Calculated properties

ThCr2Si2-type ScCo₂Si₂ / LDA / mean atomic volume 12.9 Å3/atom
Zr₃CoSi₃ (C2/m, no. 12) / r2SCAN / mean atomic volume 16.5 Å3/atom
Cs₂RhPdH₆ (Fm-3m, no. 225) / r2SCAN / mean atomic volume 14.3 Å3/atom
ε-TiH₂ / RPBE / mean atomic volume 7.3 Å3/atom; vs expt.: volume 7.25 Å³/atom (diffraction)
KH (Fm-3m) / rev-vdW-DF2 / mean atomic volume 22.3 Å3/atom; vs expt.: volume 23.15 Å³/atom (diffraction)
B₂NAs (P-4m2, no. 115), at p = 9 GPa / GFN1-xTB (tight binding) / mean atomic volume 9.2 Å3/atom
LuCo₃B₂ (P6/mmm, no. 191) / LDA / mean atomic volume 10.0 Å3/atom; vs expt.: volume 10.77 Å³/atom (diffraction)
AlSeBr (Pmn2₁, no. 31) / r²SCAN+rVV10 / mean atomic volume 27.6 Å3/atom
Sr₂AsI (R-3m, no. 166) / r2SCAN / mean atomic volume 36.2 Å3/atom
ordered Mg₀.₅Zn₀.₅Se (P3m1, no. 156) / LDA / mean atomic volume 23.4 Å3/atom
Rb₂TiO₃ (C2/m, no. 12), spin polarisation off / r²SCAN+U / mean atomic volume 20.3 Å3/atom
CdTe / BLYP / mean atomic volume 37.7 Å3/atom; vs expt.: volume 34.01 Å³/atom (diffraction)
wurtzite ZnS, -1% uniaxial strain parallel to [0001] / vdW-DF / mean atomic volume 21.6 Å3/atom; vs expt.: unstrained ZnS (P63mc): volume 19.81 Å³/atom (diffraction)
CaMn₃O₆ (R3, no. 146) / r2SCAN / mean atomic volume 10.7 Å3/atom; vs expt.: CaMn3O6 (P21/c): volume 10.85 Å³/atom (diffraction)
LaIr₃B₂ (P6/mmm, no. 191) / r2SCAN / mean atomic volume 13.9 Å3/atom; vs expt.: volume 13.82 Å³/atom (diffraction)
D022 NbAl3 (I4/mmm) / PBE / mean atomic volume 16.0 Å3/atom
ZrSiC2 (P3m1) / PBE / mean atomic volume 13.5 Å3/atom
CdGa₂Ge₂Te₂Br₂ (P-3m1, no. 164) / r²SCAN+D4 / mean atomic volume 28.5 Å3/atom
Cs₃Sb (P6₃/mmc, no. 194) / PBE+D3 / mean atomic volume 57.5 Å3/atom
Y2MgBe4S (R-3m) / r2SCAN / mean atomic volume 16.0 Å3/atom
ceria (CeO2) (Fm-3m), at 4 GPa / MS2 / mean atomic volume 13.0 Å3/atom; vs expt.: CeO2 (Fm-3m) at ambient pressure: volume 13.19 Å³/atom (295 K, diffraction)
TiRuP2 (P-6m2) / r2SCAN / mean atomic volume 14.7 Å3/atom
beta-Mn2V2O7 (C2/m) / r²SCAN+rVV10 (remark: not the ground state) / mean atomic volume 12.2 Å3/atom; vs expt.: volume 12.85 Å³/atom (diffraction)
Hg₃AsTeBr (P3, no. 143) / r²SCAN+rVV10 / mean atomic volume 31.9 Å3/atom
rock-salt KBr (Fm-3m, no. 225) / r²SCAN+D3(BJ) / mean atomic volume 34.9 Å3/atom; vs expt.: volume 35.94 Å³/atom (diffraction)
NiAs-type SnCu / r2SCAN / mean atomic volume 19.0 Å3/atom; vs expt.: volume 19.33 Å³/atom (diffraction)
MoTeO₆ (P1, no. 1), spin polarisation off / r2SCAN / mean atomic volume 12.1 Å3/atom
perovskite CsCaF₃ / r2SCAN / mean atomic volume 18.4 Å3/atom
CaF2-type PtGa₂, (110) plane strained biaxially by +2% / LDA / mean atomic volume 17.1 Å3/atom; vs expt.: unstrained PtGa2 (Fm-3m): volume 17.21 Å³/atom (diffraction)
ZrTcP (P-62m, no. 189) / r2SCAN / mean atomic volume 15.4 Å3/atom
rock-salt ZrC / LDA / mean atomic volume 12.4 Å3/atom; vs expt.: volume 12.98 Å³/atom (298 K, diffraction)
Ni₄GaAs (Pmn2₁, no. 31) / r2SCAN / mean atomic volume 11.6 Å3/atom